{"compound": "InAl2AsSb2", "space_group": "I-4m2", "method": "TPSS", "calculated Eg^dir [eV]": 0.540}
{"compound": "BiSbO4", "space_group": "Cmmm", "system": "(001) biaxial strain, ε∥ = +1.6%, ε⊥ = 0", "method": "HSE06@PBE", "calculated Eg^dir [eV]": 2.896}
{"compound": "wurtzite AlN", "system": "(0001) biaxial strain, ε = -2%", "method": "GW (G₀W₀@PBEsol)", "calculated Eg^dir [eV]": 6.223, "observed": "unstrained AlN (2H, P63mc): band gap = 6.2 eV (300 K)"}
{"compound": "CdSn5O6", "space_group": "Pmm2", "system": "two-dimensional (2D) nanosheet, 1 ML", "method": "rVV10", "calculated Eg^dir [eV]": 1.533}
{"compound": "InB2N3", "space_group": "P3m1", "method": "GW (G₀W₀@PBE)", "calculated Eg^dir [eV]": 1.275}
{"compound": "C", "space_group": "Fd-3m", "system": "(001) biaxial strain, ε = -1.6%", "method": "PBE0", "calculated Eg^dir [eV]": 7.654, "observed": "unstrained C (diamond, Fd-3m): smallest direct gap = 7.2 eV (298 K)"}
{"compound": "BiSbSeTe2", "system": "two-dimensional (2D) nanosheet, two monolayers in the same orientation, tellurium above antimony", "method": "DFT (LDA)", "calculated Eg^dir [eV]": 0.593}
{"compound": "rhombohedral Al4C3", "system": "(0001) biaxial strain, ε = -2.4%", "method": "rSCAN", "calculated Eg^dir [eV]": 2.370}
{"compound": "SnGeSi4", "space_group": "I-4m2", "method": "DFT-PBEsol", "calculated Eg^dir [eV]": 0.180}
{"compound": "Cd2Ta2O7", "space_group": "Fd-3m", "system": "(001) biaxial strain, ε = +3%", "method": "WC", "calculated Eg^dir [eV]": 2.038}
{"compound": "BAlN2", "space_group": "P3m1", "method": "DFT-PBEsol", "calculated Eg^dir [eV]": 5.018}
{"compound": "SnBiSbTe4", "space_group": "R3m", "system": "two-dimensional (2D) nanosheet, 2-layer slab", "method": "DFT-r2SCAN", "calculated Eg^dir [eV]": 0.590}
{"compound": "ordered MoS0.5Se1.5", "space_group": "P3m1", "system": "[0001] axis strained by +3.6%, remaining dimensions unchanged", "method": "DFT-r2SCAN", "calculated Eg^dir [eV]": 1.025}
{"compound": "Sr2PI", "space_group": "R-3m", "system": "at the lattice parameters of Ca2PI", "method": "GLLB-SC", "calculated Eg^dir [eV]": 2.538}
{"compound": "HfSe2(001)", "space_group": "P2_1/c", "system": "13.2-Å-thick slab", "method": "DFT-PBEsol", "calculated Eg^dir [eV]": 1.064, "observed": "bulk HfSe2 (1T, P-3m1): smallest direct gap = 2.02 eV (reflectivity)"}
{"compound": "GaAl2BN4", "space_group": "I-42m", "system": "(100) biaxial strain, ε = +0.8%", "method": "rVV10", "calculated Eg^dir [eV]": 3.203}